Task: estimate the HSE06+D3 result for Ag2InGaSe4 (space group I-4).
Answer: net spin moment 0.00 μB/atom

Q: What does HSE06 give for KY$_5$S$_8$ (potassium yttrium sulfide) (space group C2/m, #12)?
A: The net spin moment is 0.00 μB/atom.

Task: estimate the r2SCAN result for zinc-blende SnGe.
Answer: net spin moment 0.00 μB/atom

Task: estimate the r²SCAN+U result for Bi$_2$FeTiO$_6$ (bismuth iron titanium oxide) (space group Pm, #6).
Answer: net spin moment 0.00 μB/atom

Q: What does r2SCAN give for Zr2Ti3Ge4 (space group P21/c)?
A: The net spin moment is 0.00 μB/atom.

Q: What does r²SCAN+rVV10 give for NiCoMoS$_4$ (nickel cobalt molybdenum sulfide) (space group R3m, #160)?
A: The net spin moment is 0.00 μB/atom.

Q: What does HSE06 give for Ni$_3$CoO$_4$ (nickel cobalt oxide) (space group R$\bar{3}$m, #166)?
A: The net spin moment is 0.00 μB/atom.

Q: What does rVV10 give for CuSeO3 (space group P-1) (at 6 GPa) (remark: not the ground state)?
A: The net spin moment is 0.20 μB/atom.
When CuSeO3 (Pnma) at ambient pressure is measured, the saturation moment per atom is 0.16 μB (powder, SQUID magnetometry in 1 T).